1. Cs2PaI6 [Fm-3m]: r²SCAN+rVV10 calculated minimum direct energy gap 1.14 eV, calculated SOC-corrected band gap 0.93 eV
2. zinc metasilicate ilmenite, -1.5% uniaxial strain along [1-100]: HSE06 cell volume per atom 9 Å³/atom; vs expt.: unstrained ZnSiO3 (C2/c): volume 11.05 Å³/atom (diffraction)
3. ScAsS3 [Pnma], interstitial S, in the growth that favours it most: r²SCAN+rVV10 with HSE06 band edges (remark: further charges may be stable) defect formation energy ΔHD,q (q = +4, EF = EV) -0.13 eV, defect formation energy ΔHD,q (q = +3, EF = EV) -0.25 eV, defect formation energy ΔHD,q (q = +2, EF = EV) -0.38 eV, defect formation energy ΔHD,q (q = +1, EF = EV) 0.45 eV, defect formation energy ΔHD,q (q = 0, EF = EV) 1.17 eV, defect formation energy ΔHD,q (q = -1, EF = EV) 3.54 eV
4. α-nickel molybdate [C2/m]: SOGGA maximum spin magnetic moment on a single atom 1.533 μB; vs expt.: ordered moment 1.45 μB (for Ni, 1.5 K, neutron powder diffraction)
5. tetragonal strontium phosphide [I-42d]: r²SCAN+rVV10 heat of formation -1.3 eV per atom; vs expt.: Sr3P2 (phase not stated): formation enthalpy -152 kcal/mol, or -1.32 eV/atom (298 K)
6. orthorhombic diiron carbide(101) [Pnnm], terminated by Fe over C: r2SCAN magnetic moment within the atomic spheres of the uppermost Fe atoms 2.43 μB
7. cubic Sc3ZrN3 [I-43m]: r2SCAN unscreened plasma energy of the conduction electrons 2.04 eV, position of the lowest plasmon resonance 13.79 eV, −ε1/ε2 at 633 nm 0.05, solar absorptance αs (opaque) 54 %, daylight transmittance of a 10 nm film 53 %, mean imaginary part of the interband dielectric function from 800 to 2500 nm 24
8. monoclinic Ca2PtSi2 [C2/m]: r2SCAN Ca-3d N(EF) per eV per Ca atom 0.28, Pt-5d N(EF) per eV per Pt atom 0.22, Si-3p N(EF) per eV per Si atom 0.40